WC run on infinite-layer SrCuO2 [No. 123] finished: DOS near E_F (about ±0.2 eV) = 0.184 states/eV per atom, avg. Fermi velocity v_F = 6.577 10⁵ m/s
r2SCAN+rVV10 run on InGa3Se6 [Cmc21] finished: ρ_calc = 5.24 g/cc, energy relative to the most stable decomposition products = 6 meV atom⁻¹, atomization energy per atom = 3.48 eV atom⁻¹
r2SCAN run on InGaAl8As4P6 [Pm] finished: volume per atom = 21.9 Å^3/atom
DD-RSH-CAM run on MgBi2HfO6 [No. 146] finished: computed band gap = 5.17 eV
r2SCANh run on RbY2TlSe4 [No. 187], +2% biaxial strain in the (11-20) plane finished: computed direct gap E_g,dir = 3.618 eV
r2SCAN run on Mg2Si [Fm-3m], -1.5% biaxial strain in the (110) plane (remark: without LO-TO splitting) finished: maximum zone-center phonon frequency (no LO-TO splitting) = 308 1/cm; vs lab value: unstrained Mg2Si (Fm-3m): highest zone-centre phonon = 267 cm⁻¹ (at 300 K)
r2SCAN+U run on Mg2Ti4O9 [No. 165] finished: stiffness matrix element C11 = 339 GPa, stiffness matrix element C12 = 149 GPa, stiffness matrix element C13 = 121 GPa, stiffness matrix element C33 = 283 GPa, stiffness matrix element C44 = 86.0 GPa, stiffness matrix element C14 = 13.9 GPa
r2SCAN+rVV10 run on a-Si29Ca11.3O40.6N19.1 (remark: a learned potential made the glass) finished: κ_min (Cahill-Pohl, 300 K) = 1.2 W m⁻¹ K⁻¹, Cahill-Pohl minimum thermal conductivity at high temperature = 1.4 W m⁻¹ K⁻¹, longitudinal elastic wave speed = 6.67 km/s, shear-wave velocity V_S = 3.85 km/s